Computed values

RaSrInSbO6 in F-43m by DFT-HSE06 -> computed lowest direct bandgap 2.65 eV, computed band gap with SOC 2.64 eV, computed direct gap Eg,dir with spin-orbit coupling included 2.64 eV
GaCmTeO6 in P-31c by DFT-HSE06 -> computed lowest direct bandgap 4.62 eV, computed band gap with SOC 4.12 eV
CuScHfS4 in Imma by DFT-HSE06 -> computed lowest direct bandgap 0.90 eV, computed band gap with SOC 0.89 eV, computed direct gap Eg,dir with spin-orbit coupling included 0.89 eV
OsTe2 in Pnnm by DFT-HSE06 -> computed lowest direct bandgap 1.59 eV, computed band gap with SOC 1.06 eV, computed direct gap Eg,dir with spin-orbit coupling included 1.63 eV
C24H30N6O6S2 in P-1 by r²SCAN+rVV10 -> computed lowest direct bandgap 2.26 eV
Na2O2 in P-62m by PBE+D3 -> computed lowest direct bandgap 2.35 eV
Na3La2CeTe6 in C2/m by DFT-HSE06 -> computed lowest direct bandgap 2.25 eV
scheelite-type CaMoO4 in I41/a by DFT-HSE06 -> computed lowest direct bandgap 4.88 eV, computed band gap with SOC 4.88 eV; vs experiment: band gap = 4.5 eV (tetragonal scheelite, single crystal, optical absorption), band gap = 4.76 eV (single crystal, optical absorption edge)